{"compound": "Ag1 O1 S1 Y1", "space_group": "Pcca", "method": "r2SCAN meta-GGA", "B/G": 2.55, "vl [km/s]": 4.61, "S-wave velocity VS [km/s]": 2.34, "average acoustic velocity [km/s]": 2.62, "Debye temperature (ΘD) [K]": 302, "minimum lattice thermal conductivity κ_min [W/m·K]": 0.77}
{"compound": "lanthanum yttrium antimonide (La3YSb4)", "space_group": "Cmmm", "method": "r2SCAN+rVV10", "remark": "metallic, and in good metals electrons carry most of the heat", "B/G": 1.70, "vl [km/s]": 4.13, "S-wave velocity VS [km/s]": 2.37, "average acoustic velocity [km/s]": 2.64, "Debye temperature (ΘD) [K]": 244, "minimum lattice thermal conductivity κ_min [W/m·K]": 0.48}
{"compound": "Sr2Ag4BiSb3", "space_group": "P-4m2", "method": "r2SCAN+rVV10", "remark": "metallic, and in good metals electrons carry most of the heat", "B/G": 3.06, "vl [km/s]": 3.38, "S-wave velocity VS [km/s]": 1.62, "average acoustic velocity [km/s]": 1.82, "Debye temperature (ΘD) [K]": 182, "minimum lattice thermal conductivity κ_min [W/m·K]": 0.42}
{"compound": "bismuth(III) telluride", "space_group": "R-3c", "method": "r2SCAN+rVV10", "B/G": 4.27, "vl [km/s]": 2.79, "S-wave velocity VS [km/s]": 1.18, "average acoustic velocity [km/s]": 1.33, "Debye temperature (ΘD) [K]": 118, "minimum lattice thermal conductivity κ_min [W/m·K]": 0.25, "expt.": "Bi2Te3 (R-3m): longitudinal speed of sound = 2.8 km/s (polycrystal, 300 K, resonant ultrasound), transverse speed of sound = 1.55 km/s (polycrystal, 300 K, resonant ultrasound), mean speed of sound = 1.75 km/s (powder, 20 K, Debye average from the Debye level in nuclear inelastic scattering), Debye temperature = 165 K (from elastic constants, ultrasound)"}
{"compound": "gadolinium vanadium oxide (Gd5V2O12)", "space_group": "C2", "method": "r2SCAN+U", "B/G": 2.18, "vl [km/s]": 5.91, "S-wave velocity VS [km/s]": 3.15, "average acoustic velocity [km/s]": 3.52, "Debye temperature (ΘD) [K]": 443, "minimum lattice thermal conductivity κ_min [W/m·K]": 1.2}
{"compound": "SrCu2In2 intermetallic", "space_group": "C2/m", "method": "r2SCAN meta-GGA", "remark": "metallic, and in good metals electrons carry most of the heat", "B/G": 2.23, "vl [km/s]": 3.56, "S-wave velocity VS [km/s]": 1.88, "average acoustic velocity [km/s]": 2.11, "Debye temperature (ΘD) [K]": 222, "minimum lattice thermal conductivity κ_min [W/m·K]": 0.51}
{"compound": "SrAl3(BO3)4", "space_group": "R32", "method": "r2SCAN meta-GGA", "B/G": 2.20, "vl [km/s]": 8.93, "S-wave velocity VS [km/s]": 4.75, "average acoustic velocity [km/s]": 5.31, "Debye temperature (ΘD) [K]": 750, "minimum lattice thermal conductivity κ_min [W/m·K]": 2.3}
{"compound": "FeGaAl intermetallic", "space_group": "Pmmm", "method": "r2SCAN meta-GGA", "remark": "metallic, and in good metals electrons carry most of the heat", "B/G": 1.54, "vl [km/s]": 6.15, "S-wave velocity VS [km/s]": 3.63, "average acoustic velocity [km/s]": 4.02, "Debye temperature (ΘD) [K]": 480, "minimum lattice thermal conductivity κ_min [W/m·K]": 1.2}
{"compound": "strontium palladium rhodium oxide (SrPd3Rh4O12)", "space_group": "Im-3", "method": "r2SCAN meta-GGA", "remark": "metallic, and in good metals electrons carry most of the heat", "B/G": 2.84, "vl [km/s]": 6.60, "S-wave velocity VS [km/s]": 3.23, "average acoustic velocity [km/s]": 3.63, "Debye temperature (ΘD) [K]": 489, "minimum lattice thermal conductivity κ_min [W/m·K]": 1.5}
{"compound": "Tb3Ni6Al2 intermetallic", "space_group": "Im-3m", "method": "r2SCAN meta-GGA", "remark": "metallic, and in good metals electrons carry most of the heat", "B/G": 2.00, "vl [km/s]": 4.63, "S-wave velocity VS [km/s]": 2.54, "average acoustic velocity [km/s]": 2.83, "Debye temperature (ΘD) [K]": 335, "minimum lattice thermal conductivity κ_min [W/m·K]": 0.85}
{"compound": "yttrium gallium germanide (Y2GaGe2)", "space_group": "P4/mbm", "method": "r2SCAN meta-GGA", "remark": "metallic, and in good metals electrons carry most of the heat", "B/G": 3.01, "vl [km/s]": 4.21, "S-wave velocity VS [km/s]": 2.02, "average acoustic velocity [km/s]": 2.27, "Debye temperature (ΘD) [K]": 243, "minimum lattice thermal conductivity κ_min [W/m·K]": 0.59}
{"compound": "Ag6SbF12", "space_group": "R-3", "method": "r2SCAN meta-GGA", "remark": "metallic, and in good metals electrons carry most of the heat", "B/G": 10.3, "vl [km/s]": 3.06, "S-wave velocity VS [km/s]": 0.90, "average acoustic velocity [km/s]": 1.02, "Debye temperature (ΘD) [K]": 122, "minimum lattice thermal conductivity κ_min [W/m·K]": 0.43}
{"compound": "Sr2MgSn2", "space_group": "C2/m", "method": "r2SCAN meta-GGA", "remark": "metallic, and in good metals electrons carry most of the heat", "B/G": 1.38, "vl [km/s]": 4.01, "S-wave velocity VS [km/s]": 2.44, "average acoustic velocity [km/s]": 2.70, "Debye temperature (ΘD) [K]": 253, "minimum lattice thermal conductivity κ_min [W/m·K]": 0.49}
{"compound": "NZP-type KHf2(PO4)3", "method": "r2SCAN meta-GGA", "B/G": 2.42, "vl [km/s]": 6.83, "S-wave velocity VS [km/s]": 3.52, "average acoustic velocity [km/s]": 3.95, "Debye temperature (ΘD) [K]": 481, "minimum lattice thermal conductivity κ_min [W/m·K]": 1.3}
{"compound": "As2 Ba3 N1 Sr1", "space_group": "Immm", "method": "r2SCAN+rVV10", "remark": "metallic, and in good metals electrons carry most of the heat", "B/G": 1.76, "vl [km/s]": 3.74, "S-wave velocity VS [km/s]": 2.13, "average acoustic velocity [km/s]": 2.37, "Debye temperature (ΘD) [K]": 224, "minimum lattice thermal conductivity κ_min [W/m·K]": 0.45}
{"compound": "Sb4As2Se3", "space_group": "C2/m", "method": "r2SCAN+rVV10", "B/G": 1.54, "vl [km/s]": 3.27, "S-wave velocity VS [km/s]": 1.93, "average acoustic velocity [km/s]": 2.14, "Debye temperature (ΘD) [K]": 211, "minimum lattice thermal conductivity κ_min [W/m·K]": 0.43}
{"compound": "lanthanum rhodium palladium phosphide (La2Rh3PdP4)", "space_group": "P-4m2", "method": "r2SCAN meta-GGA", "remark": "metallic, and in good metals electrons carry most of the heat", "B/G": 2.46, "vl [km/s]": 5.48, "S-wave velocity VS [km/s]": 2.81, "average acoustic velocity [km/s]": 3.15, "Debye temperature (ΘD) [K]": 363, "minimum lattice thermal conductivity κ_min [W/m·K]": 0.93}
{"compound": "Ag3 Nb1 S2 Te2", "space_group": "Cmm2", "method": "r2SCAN+rVV10", "B/G": 2.20, "vl [km/s]": 2.84, "S-wave velocity VS [km/s]": 1.51, "average acoustic velocity [km/s]": 1.69, "Debye temperature (ΘD) [K]": 164, "minimum lattice thermal conductivity κ_min [W/m·K]": 0.35}
{"compound": "tantalum iridium selenide (TaIrSe4)", "space_group": "Pmn21", "method": "r2SCAN+rVV10", "B/G": 1.95, "vl [km/s]": 2.95, "S-wave velocity VS [km/s]": 1.63, "average acoustic velocity [km/s]": 1.82, "Debye temperature (ΘD) [K]": 193, "minimum lattice thermal conductivity κ_min [W/m·K]": 0.44}
{"compound": "lanthanum", "space_group": "P6/mmm", "method": "r2SCAN meta-GGA", "remark": "metallic, and in good metals electrons carry most of the heat", "B/G": 3.49, "vl [km/s]": 2.42, "S-wave velocity VS [km/s]": 1.10, "average acoustic velocity [km/s]": 1.24, "Debye temperature (ΘD) [K]": 111, "minimum lattice thermal conductivity κ_min [W/m·K]": 0.23, "expt.": "La (P63/mmc): longitudinal speed of sound = 2.69 km/s; La (dhcp, P63/mmc): Debye temperature = 142 K; La (α, P63/mmc): transverse speed of sound = 1540 m/s"}
{"compound": "Ni5PtZn2 intermetallic", "space_group": "Cmmm", "method": "r2SCAN meta-GGA", "remark": "metallic, and in good metals electrons carry most of the heat", "B/G": 2.65, "vl [km/s]": 5.20, "S-wave velocity VS [km/s]": 2.60, "average acoustic velocity [km/s]": 2.92, "Debye temperature (ΘD) [K]": 382, "minimum lattice thermal conductivity κ_min [W/m·K]": 1.1}
{"compound": "La4 P1 S2 Se1", "space_group": "P2/m", "method": "r2SCAN+rVV10", "remark": "metallic, and in good metals electrons carry most of the heat", "B/G": 1.83, "vl [km/s]": 4.97, "S-wave velocity VS [km/s]": 2.79, "average acoustic velocity [km/s]": 3.11, "Debye temperature (ΘD) [K]": 310, "minimum lattice thermal conductivity κ_min [W/m·K]": 0.66}
{"compound": "Ca8ZnGa2", "space_group": "C2/m", "method": "r2SCAN meta-GGA", "remark": "metallic, and in good metals electrons carry most of the heat", "B/G": 1.48, "vl [km/s]": 4.42, "S-wave velocity VS [km/s]": 2.63, "average acoustic velocity [km/s]": 2.92, "Debye temperature (ΘD) [K]": 276, "minimum lattice thermal conductivity κ_min [W/m·K]": 0.54}
{"compound": "LiAl2(OH)6Cl layered double hydroxide", "method": "r2SCAN+rVV10", "B/G": 2.01, "vl [km/s]": 6.49, "S-wave velocity VS [km/s]": 3.55, "average acoustic velocity [km/s]": 3.96, "Debye temperature (ΘD) [K]": 549, "minimum lattice thermal conductivity κ_min [W/m·K]": 1.6}